Computed values

* Cs3K2AgCl6 (C2/m, no. 12): r2SCAN+rVV10 E_hull 67 meV/atom, cohesive energy Ec 3.25 eV/atom, calculated density 3.35 g/cm3
* Ba2MnNpS5 (Cmc21, no. 36): r2SCAN+rVV10 E_hull 7 meV/atom, cohesive energy Ec 5.14 eV/atom, calculated density 5.13 g/cm3, formation energy with SOC -1.998 eV/atom
* CaUNbO6 (P-31c, no. 163): r2SCAN+U E_hull 63 meV/atom, calculated density 6.02 g/cm3
* Sr2InSbO6 (P21/c, no. 14): r2SCAN E_hull 0.0 meV/atom, cohesive energy Ec 4.98 eV/atom, calculated density 6.30 g/cm3, formation energy with SOC -2.419 eV/atom; vs measured: Sr2InSbO6 (cubic, Fm-3m): density 6.34 g/cm³
* C7H6ClNO5 (P21): r2SCAN+rVV10 E_hull 194 meV/atom, cohesive energy Ec 5.01 eV/atom, calculated density 1.86 g/cm3
* SrCaYBiO6 (P-4n2, no. 118): r2SCAN E_hull 70 meV/atom, cohesive energy Ec 5.33 eV/atom, calculated density 5.96 g/cm3, formation energy with SOC -2.549 eV/atom
* Ag2PtF8 (C2/m): r2SCAN E_hull 42 meV/atom, cohesive energy Ec 3.07 eV/atom, calculated density 6.19 g/cm3, formation energy with SOC -1.411 eV/atom
* C3H8Cl4N2O2W (P21/c, no. 14): r2SCAN+rVV10 E_hull 183 meV/atom, cohesive energy Ec 4.23 eV/atom, calculated density 2.78 g/cm3, formation energy with SOC -0.691 eV/atom
* BaAg2Se2 (I4/mmm): r2SCAN+rVV10 E_hull 9 meV/atom, cohesive energy Ec 3.83 eV/atom, calculated density 6.92 g/cm3
* Na3Bi3PaTe8 (R-3m): r2SCAN+rVV10 E_hull 25 meV/atom, cohesive energy Ec 3.23 eV/atom, calculated density 6.30 g/cm3, formation energy with SOC -0.650 eV/atom
* Hg2SnCl2 (R-3m, no. 166): r2SCAN+rVV10 E_hull 165 meV/atom, cohesive energy Ec 2.08 eV/atom, calculated density 6.19 g/cm3, formation energy with SOC -0.532 eV/atom
* MgPo2 (Pa-3, no. 205): r2SCAN+rVV10 E_hull 7 meV/atom, cohesive energy Ec 2.72 eV/atom, calculated density 7.65 g/cm3, formation energy with SOC -0.407 eV/atom
* strontiohurlbutite (SrBe2(PO4)2): r2SCAN E_hull 0.0 meV/atom, cohesive energy Ec 5.92 eV/atom, calculated density 3.24 g/cm3; vs measured: density 3.244 g/cm³ (strontiohurlbutite, calculated from X-ray cell, X-ray diffraction)
* Rb4MgF6 (R-3c, no. 167): r2SCAN E_hull 27 meV/atom, cohesive energy Ec 4.07 eV/atom, calculated density 3.85 g/cm3
* BaYbCo4O7 (Cc, no. 9): r2SCAN+U (remark: One structure of this formula that might lie lower, BaYbCo4O7 (from the Materials Project, space group Pna2_1, with 52 atoms in its primitive cell), went uncalculated, so the energy above the hull may be too low) E_hull 0.0 meV/atom
* FrNiVF6 (Imma, no. 74): r2SCAN+U E_hull 0.0 meV/atom, calculated density 5.24 g/cm3, formation energy with SOC -2.926 eV/atom